cubic Hf4O [Pm-3m, No. 221]
functional: HSE06 hybrid DFT
mean atomic volume: 18.3 Å³/atom

Y2PtSb [Amm2]
functional: r2SCAN+rVV10
mean atomic volume: 24.6 Å³/atom

LaCuSeS [Pmmn]
functional: r2SCAN meta-GGA
mean atomic volume: 22.9 Å³/atom

orthorhombic AlIn5P3Sb3 [Amm2, No. 38]
functional: DFT (PBEsol)
mean atomic volume: 23.5 Å³/atom

TaWB [Cmcm]
functional: r2SCAN meta-GGA
mean atomic volume: 12.8 Å³/atom

orthorhombic CrGeOS [Amm2, No. 38]
functional: r2SCAN+rVV10
mean atomic volume: 14.9 Å³/atom

rhombohedral GaRh2Sr [R-3m, No. 166]
functional: r2SCAN meta-GGA
mean atomic volume: 18.4 Å³/atom

Ag2Cu2AlInGa2Se4Te4 [C2]
functional: CHGNet 0.3.0 (machine-learned potential)
mean atomic volume: 27.5 Å³/atom

hexagonal GaInO3 [P61, No. 169], ε_[0001] = -2%, uniaxial
functional: DFT (PBEsol)
mean atomic volume: 15.8 Å³/atom
experiment: unstrained GaInO3 (P63/mmc): volume 11.42 Å³/atom (diffraction)

orthorhombic V4MgCaO10 [Amm2, No. 38]
functional: r2SCAN meta-GGA
mean atomic volume: 13.4 Å³/atom

orthorhombic C5H4N4S [Ibam, No. 72]
functional: r2SCAN+rVV10
mean atomic volume: 10.8 Å³/atom
experiment: volume 11.29 Å³/atom (298 K, diffraction)

tetragonal Bi2V2NbTi3 [I4mm, No. 107]
functional: r2SCAN meta-GGA
mean atomic volume: 17.9 Å³/atom

cubic TaCs2I6 [Fm-3m, No. 225]
functional: r2SCAN+rVV10
mean atomic volume: 42.0 Å³/atom

triclinic NiPdCaSrAs4 [P1, No. 1], ε_[100] = +0.5%, uniaxial
functional: MACE-MPA-0 (machine-learned potential)
mean atomic volume: 20.7 Å³/atom

NaGdGe30Te24Se8 [R3m]
functional: r2SCAN+rVV10
mean atomic volume: 26.6 Å³/atom

rhombohedral MnRbBr2Cl [R-3m, No. 166]
functional: r2SCAN+U+rVV10
mean atomic volume: 28.9 Å³/atom

Sr8PdIn2 [C2/m]
functional: r2SCAN meta-GGA
mean atomic volume: 39.2 Å³/atom

monoclinic ordered Ta0.5Nb0.5 [P21/m, No. 11]
functional: PET-OMat-S (machine-learned potential)
mean atomic volume: 18.3 Å³/atom

BaSnTe2F [P4/nmm]
functional: r2SCAN+rVV10
mean atomic volume: 29.1 Å³/atom

Nb7Mo [I4/mmm]
functional: optB86b-vdW
mean atomic volume: 17.6 Å³/atom

orthorhombic Ir3Rh [Cmmm, No. 65]
functional: HSE06 hybrid DFT
mean atomic volume: 13.8 Å³/atom

tetragonal Sn2Ag5 [P4/mmm, No. 123]
functional: MACE-MPA-0 (machine-learned potential)
mean atomic volume: 21.2 Å³/atom

orthorhombic ordered In0.5Al0.5P [Pna21, No. 33]
functional: HSEsol
mean atomic volume: 22.4 Å³/atom

tetragonal Ru4NdB4 [I41/acd, No. 142]
functional: r2SCAN meta-GGA
mean atomic volume: 11.8 Å³/atom

HoB2 [P6/mmm]
functional: r2SCAN meta-GGA
mean atomic volume: 11.9 Å³/atom
experiment: volume 11.85 Å³/atom (diffraction)

Zr3Zn2In [P4/mmm]
functional: PET-OMAD-S (machine-learned potential)
mean atomic volume: 18.9 Å³/atom

TiAuAl [F-43m]
functional: PET-MAD-S 1.6 (machine-learned potential)
mean atomic volume: 18.7 Å³/atom

monoclinic SnCdPb2Se2S2 [Pm, No. 6], biaxial ε∥ = +0.8%, (100) plane
functional: DFT (PBEsol)
mean atomic volume: 25.1 Å³/atom

Zn3V2O8 [C2/m]
functional: DFT (PBEsol)
mean atomic volume: 12.1 Å³/atom

triclinic C20H24Cl4N6Zn2 [P-1, No. 2]
functional: r2SCAN+rVV10
mean atomic volume: 10.9 Å³/atom

trigonal Sn2As2Se5 [P-3m1, No. 164]
functional: r2SCAN+rVV10
mean atomic volume: 24.6 Å³/atom

tetragonal AgCuSc2 [P4/mmm, No. 123]
functional: r2SCAN meta-GGA
mean atomic volume: 18.5 Å³/atom